Simulation summary

| compound | symmetry | case | method | result | experimental value |
|---|---|---|---|---|---|
| Ni$_5$AsTe$_2$ | I4/mmm | sheet, 2 monolayers | PBEsol+DMFT | electronic heat capacity coefficient 16.872 mJ/(mol K²) | - |
| MnV$_2$Ti$_2$(110) | I4/mmm | t$_{film}$ = 6.4 Å | PBEsol+DMFT | electronic heat capacity coefficient 50.35 mJ/(mol K²) | - |
| MgTi | Cmme | - | DFT (r2SCAN) | E$_{hull}$ 28 meV atom⁻¹; crystal binding energy relative to isolated atoms 3.17 eV per atom; D(E$_F$) 0.50 per eV per atom; unrenormalized Sommerfeld coefficient γ$_0$ 2.38 mJ/(mol K²); ρ 3.08 g/cm³ | - |
| MnCu | P4/nmm | - | r²SCAN, quasi-harmonic to first order, at constant pressure, with the electrons' part, if any | r2SCAN-calculated heat capacity Cp at 300 K 48.4 J/(mol K) | - |
| CaRu3B2 | P6/mmm | on the lattice of CaCo3B2 | PBEsol+DMFT | electronic heat capacity coefficient 11.676 mJ/(mol K²) | - |
| palladium (Pd) | Fm$\bar{3}$m | - | DFT (r2SCAN) | V(300 K) 15.15 Å^3/atom; theoretical density at a temperature of 300 K 11.66 g/cm³; static bulk modulus 181 GPa; bulk modulus at 0 K 178 GPa; bulk modulus at 300 K 171 GPa; heat capacity C$_p$ at 300 K 25.6 J/(mol K) | volume = 14.75 Å³/atom (diffraction), density = 12.03 g/cm³ (fcc, 298 K), bulk modulus = 190 GPa (powder, X-ray diffraction in a diamond anvil cell to 80 GPa), heat capacity = 26 J/(mol K) (300 K) |
| ZnPtScY | F$\bar{4}$3m | - | DFT (r2SCAN) | E$_{hull}$ 72 meV atom⁻¹; crystal binding energy relative to isolated atoms 4.66 eV per atom; D(E$_F$) 0.49 per eV per atom; unrenormalized Sommerfeld coefficient γ$_0$ 4.64 mJ/(mol K²); ρ 8.24 g/cm³; E$_{form}$ (SOC) -0.828 eV per atom | - |
| Cr$_2$ScBaO$_8$ | P$\bar{3}$m1 | - | r²SCAN+U | E$_{hull}$ 70 meV atom⁻¹; D(E$_F$) 0.41 per eV per atom; unrenormalized Sommerfeld coefficient γ$_0$ 11.5 mJ/(mol K²); ρ 3.57 g/cm³ | - |
| IrNiCo | C2/m | - | DFT (r2SCAN) | E$_{hull}$ 59 meV atom⁻¹; crystal binding energy relative to isolated atoms 5.46 eV per atom; D(E$_F$) 0.96 per eV per atom; unrenormalized Sommerfeld coefficient γ$_0$ 6.81 mJ/(mol K²); ρ 14.14 g/cm³; E$_{form}$ (SOC) 0.032 eV per atom | - |
| FeSbP | Pmn2$_1$ | cell parameters taken from RuSbP | PBEsol+DMFT | electronic heat capacity coefficient 10.044 mJ/(mol K²) | - |
| Zn$_2$Ba$_2$Sb$_3$ | C2/m | - | r²SCAN+rVV10 | E$_{hull}$ 20 meV atom⁻¹; crystal binding energy relative to isolated atoms 3.13 eV per atom; D(E$_F$) 0.02 per eV per atom; unrenormalized Sommerfeld coefficient γ$_0$ 0.35 mJ/(mol K²); ρ 5.84 g/cm³; E$_{form}$ (SOC) -0.820 eV per atom | - |
| Ga$_5$VTi$_4$ | P4/mmm | - | PBEsol+DMFT | electronic heat capacity coefficient 21.45 mJ/(mol K²) | - |